DFT results

BaSb$_2$O$_6$ [P$\bar{3}$1m], holes in the valence band
functional: HSE06 with spin–orbit coupling
thermoelectric power at 300 K and a carrier density of 1e+18 cm⁻³: 800 uV/K
thermoelectric power at 300 K and a carrier density of 1e+19 cm⁻³: 602 uV/K
thermoelectric power at 300 K and a carrier density of 1e+20 cm⁻³: 404 uV/K
thermoelectric power at 300 K and a carrier density of 1e+21 cm⁻³: 210 uV/K

hollandite-type AgMn$_4$O$_8$, (310) face, outermost layer O, subsurface 2 O
functional: r2SCAN meta-GGA
surface relaxation Δz of the outer O atoms (relative to the slab center, outward positive): -0.01 Å

Ti2SiGeO8 [I-4m2], on the lattice of Hf2SiGeO8
functional: r2SCAN meta-GGA
remark: without LO-TO splitting
highest-frequency Γ mode without LO–TO splitting: 890 cm^-1

Ba2CdH6 [Fm-3m]
functional: DFT (PBEsol)
static dielectric constant κ: 20.3

Np$_2$N [P$\bar{3}$m1]
functional: r2SCAN meta-GGA
absorptive part of the interband relative permittivity at 0.5 eV: 64
absorptive part of the interband relative permittivity at 0.75 eV: 52
absorptive part of the interband relative permittivity at 1 eV: 38
absorptive part of the interband relative permittivity at 1.25 eV: 23
absorptive part of the interband relative permittivity at 1.5 eV: 22
absorptive part of the interband relative permittivity at 2 eV: 22

Zr4Ru2Rh [R-3m]
functional: r2SCAN meta-GGA
λ$_{dip}$ (reflectance): 530 nm
R$_{min}$ at the reflectivity dip: 46 %

Zr2Rh2Au [P4/mbm]
functional: r2SCAN meta-GGA
E$_f$: -0.77 eV/atom

Ti4AuC2S [P-6m2], on the lattice of V4AuC2S
functional: r2SCAN meta-GGA
electrical resistivity at 300 K: 57.9 uOhm cm

Cs1 P3 Zn4 [P4/mmm, no. 123], under uniaxial strain of -1.2% in the [001] direction
functional: MACE-MPA-0 (machine-learned potential)
atomic volume: 22.1 Å³/atom
experimental value: unstrained Cs1 P3 Zn4 (P4/mmm): volume = 21.56 Å³/atom (200 K, diffraction)

Ti$_6$VZn$_5$ [Cmmm]
functional: r2SCAN meta-GGA
V$_{zz}$(V): 1.02 ×10²¹ V/m²
asymmetry parameter η of the V EFG tensor: 0.82
abs(C$_Q$) for V: 1.29 MHz
highest ν$_{NQR}$(V): 0.256 MHz

Ca$_3$Ag$_3$Au [R$\bar{3}$]
functional: r2SCAN meta-GGA
reflectance at 450 nm: 66 %
reflectance at 550 nm: 71 %
reflectance at 633 nm: 72 %
reflectance at 650 nm: 72 %

La$_2$Pd$_3$InSi$_4$ [P$\bar{4}$m2]
functional: r2SCAN meta-GGA
bare intraband plasma frequency ħω_p: 4.33 eV
unscreened plasma energy (minimum over polarisation directions): 2.37 eV
lowest plasmon excitation energy: 14.47 eV
fraction of incident sunlight absorbed by an opaque specimen: 46 %
luminous transmittance of a 10 nm thick film: 26 %
bandwidth of hyperbolic dispersion: 0.00 eV

HfZrCuZn [F$\bar{4}$3m]
functional: r2SCAN meta-GGA
hafnium 5d density of states at the Fermi energy per eV per hafnium atom: 1.23
zirconium 4d density of states at the Fermi energy per eV per zirconium atom: 1.08
copper 3d density of states at the Fermi energy per eV per copper atom: 0.19
zinc 3d density of states at the Fermi energy per eV per zinc atom: 0.018

Mg2PtGa8 [P4/mmm]
functional: r2SCAN meta-GGA
absorptive part of the interband relative permittivity at 0.5 eV: 185
absorptive part of the interband relative permittivity at 0.75 eV: 97
absorptive part of the interband relative permittivity at 1 eV: 61
absorptive part of the interband relative permittivity at 1.25 eV: 46
absorptive part of the interband relative permittivity at 1.5 eV: 40
absorptive part of the interband relative permittivity at 2 eV: 30

ordered Ga$_{0.5}$In$_{0.5}$S$_{0.5}$Se$_{0.5}$ [R3m]
functional: DFT (PBEsol)
bulk modulus B$_0$: 52 GPa

CrAg$_4$ [P$\bar{1}$]
functional: r2SCAN meta-GGA
DOS within ~0.4 eV of E$_F$: 0.359 states/eV per atom
maximum spin magnetic moment on a single atom: 3.652 μB

Cs$_2$PbCl$_2$At$_2$ [I4/mmm]
functional: r2SCAN meta-GGA
single-crystal elastic constant C13: 4.51 GPa
single-crystal elastic constant C33: 24.27 GPa
single-crystal elastic constant C44: 2.23 GPa
Poisson's ratio ν$_H$ in the Hill approximation: 0.317

3R-WSe$_2$, +1% biaxial strain in the (0001) plane, other dimensions held
functional: optB88-vdW
calculated band-gap energy: 0.99 eV
experimental value: unstrained WSe2 (phase not stated): band gap = 1.2 eV (layer-type structure)

stannite Cu2MnSnS4 [I-42m], +0.5% biaxial strain in the (110) plane
functional: r2SCAN meta-GGA
magnetic moment per atom: 0.62 μ_B/atom
experimental value: unstrained Cu2MnSnS4 (I-42m): saturation moment per atom = 0.5875 μB (in a saturating field, 1.4 K, vibrating-sample magnetometry)

K3AgMn2Cl8 [P-3m1]
functional: r2SCAN+U+rVV10
mean Bader effective charge Q$_B$ of K: 0.89 e
mean Bader effective charge Q$_B$ of Ag: 0.64 e
mean Bader effective charge Q$_B$ of Mn: 1.39 e
mean Bader effective charge Q$_B$ of Cl: -0.76 e

PdAuZn$_2$ [Fm$\bar{3}$m]
functional: r2SCAN meta-GGA
closest Au–Zn contact distance: 2.67 Å
closest Pd–Zn contact distance: 2.67 Å

trigonal Se [P3$_1$21]
functional: r2SCAN+D3(BJ)
c: 5.021 Å
crystallographic density D$_x$: 4.856 g/cm3
mean distance to the closest neighbouring atom: 2.384 Å
shortest center-to-vertex distance in the Se coordination polyhedron: 2.384 Å
distance from Se to its farthest first-shell neighbor: 2.384 Å
experimental value: a = 4.364, c = 4.959 Å (gray, hexagonal), density = 4.81 g/cm³ (gray (metallic), hexagonal, 293 K)

CeAc(BO$_3$)$_2$ [C2/c]
functional: r2SCAN+U
occupation n_5f per Ac atom: 0.4
actinium 5f band centre (filled states only, valence band top at zero): -4.80 eV
occupation n_2p per B atom: 1.0
boron 2p band centre (filled states only, valence band top at zero): -6.63 eV
occupation n_2p per O atom: 4.8
oxygen 2p band centre (filled states only, valence band top at zero): -4.95 eV

In$_2$SnO$_5$ [P$\bar{1}$]
functional: r2SCAN+rVV10
magnetic moment per atom: 0.00 μ_B/atom

Pt$_2$B [Pnnm]
functional: MACE-MPA-0 (machine-learned potential)
E$_f$: -0.25 eV/atom

Au(111) on CaWO$_4$(112)
functional: r2SCAN+rVV10
minimum interfacial distance: 2.32 Å
interfacial dipole energy: 0.254 eV

IrRu8 [I4/mmm], on the lattice of IrCu8
functional: r2SCAN meta-GGA
DOS within ~0.2 eV of E$_F$: 0.827 states/eV per atom

SrZnCoF6 [P-31c]
functional: r2SCAN+U
abs(C$_Q$) for Zn: 3.18 MHz
highest ν$_{NQR}$(Zn): 0.954 MHz
V$_{zz}$(Co): 9.77 ×10²¹ V/m²
asymmetry parameter η of the Co EFG tensor: 0.00
abs(C$_Q$) for Co: 99.3 MHz
highest ν$_{NQR}$(Co): 21.3 MHz

La$_8$MgGa$_2$ [Immm]
functional: r2SCAN meta-GGA
bandwidth of hyperbolic dispersion: 0.00 eV
average interband dielectric loss factor ε″ over the 800–2500 nm band: 54

Th$_2$GeSe [R$\bar{3}$m]
functional: r2SCAN+rVV10
closest Th–Ge contact distance: 2.96 Å
closest Th–Se contact distance: 3.05 Å

Pd(NO$_3$)$_2$ [P2$_1$/c], point defect V$_{\mathrm{Pd}}$, in equilibrium with the phases into which the crystal would decompose
functional: r2SCAN+rVV10 with HSE06 band edges
formation energy (charge 0, Fermi level at VBM): 2.41 eV
formation energy (charge -2, Fermi level at VBM): 4.68 eV

Sm(NH$_2$SO$_3$)$_3$·H$_2$O [P$\bar{1}$], (100) face, outermost layer a half-occupied layer of O, subsurface O, from the bulk band edges
functional: HSE06 hybrid DFT
remark: 4f levels left out
surface EA: 1.74 eV